Crystal & Symmetry & System & experimental value & Theory & Result \\
\hline
CdTl2SnPo4 & I-42m & - & - & r2SCAN+rVV10 & theoretical smallest direct band-gap energy E_g,dir 0.35 eV; theoretical electronic band gap E_g with SOC included 0.00 eV \\
lithium oxide (Li2O) & Fm-3m & under biaxial strain of +1.6% in the (110) plane & unstrained Li2O (Fm-3m): electronic permittivity = 2.68 (infrared reflectivity), refractive index = 1.64 (at 590 nm) & r2SCAN+D3(BJ)-ATM & softest optical mode frequency at q = 0 (negative if unstable) 433.3 1/cm; average electronic part of the relative permittivity 2.738; directionally averaged long-wavelength refractive index 1.655 \\